Computed values

PET-OMat-S (machine-learned potential) gives Sc2MnMoO6 (space group R3, rhombohedral) (remark: without LO-TO splitting) a highest phonon wavenumber at q = 0 (without LO–TO splitting) of 608 1/cm.
SevenNet-l3i5 (machine-learned potential) gives CuSiF6 (space group P-1, triclinic) (remark: without LO-TO splitting) a highest phonon wavenumber at q = 0 (without LO–TO splitting) of 745 1/cm.
rVV10 gives In3GaSe2S2 (space group R3m, rhombohedral) (under an applied pressure of 1.5 GPa) (remark: without LO-TO splitting) a highest phonon wavenumber at q = 0 (without LO–TO splitting) of 279 1/cm.
DFT (PBEsol) predicts that Sc3ZnGa3Ge2 (space group P-62m, hexagonal) (remark: without LO-TO splitting) has a highest phonon wavenumber at q = 0 (without LO–TO splitting) of 246 1/cm.
hybrid DFT (HSE06) predicts that KHClI (space group Pm, monoclinic) (remark: without LO-TO splitting) has a highest phonon wavenumber at q = 0 (without LO–TO splitting) of 2277 1/cm.
DFT (r2SCAN) predicts that ordered Ga0.75Al0.25N (space group P-43m, cubic) (+2.4% (001) biaxial strain) (remark: without LO-TO splitting) has a highest phonon wavenumber at q = 0 (without LO–TO splitting) of 697 1/cm.
HSE12 predicts that YZnGa (space group P63mc) (at 12 GPa) (remark: without LO-TO splitting) has a highest phonon wavenumber at q = 0 (without LO–TO splitting) of 256 1/cm.
MACE-MPA-0 (machine-learned potential) gives Mg3Ga (space group I4/mmm, tetragonal) (remark: without LO-TO splitting) a highest phonon wavenumber at q = 0 (without LO–TO splitting) of 238 1/cm.
DFT (r2SCAN) gives Ba2OsH6 (space group Fm-3m) (remark: without LO-TO splitting) a highest phonon wavenumber at q = 0 (without LO–TO splitting) of 1858 1/cm.
DFT (r2SCAN) predicts that ScVCo2Sb2 (space group Pmn2_1, orthorhombic) (remark: without LO-TO splitting) has a highest phonon wavenumber at q = 0 (without LO–TO splitting) of 316 1/cm.
hybrid DFT (HSE06) gives Mn2B (space group I4/mcm) (remark: without LO-TO splitting) a highest phonon wavenumber at q = 0 (without LO–TO splitting) of 634 1/cm.
DFT (r2SCAN) gives zinc-blende GaAs (space group F-43m) (remark: without LO-TO splitting) a highest phonon wavenumber at q = 0 (without LO–TO splitting) of 265 1/cm. Experiment gives GaAs (F-43m) a highest zone-centre phonon of 269.1 cm⁻¹ (polycrystal, 295 K, micro-Raman).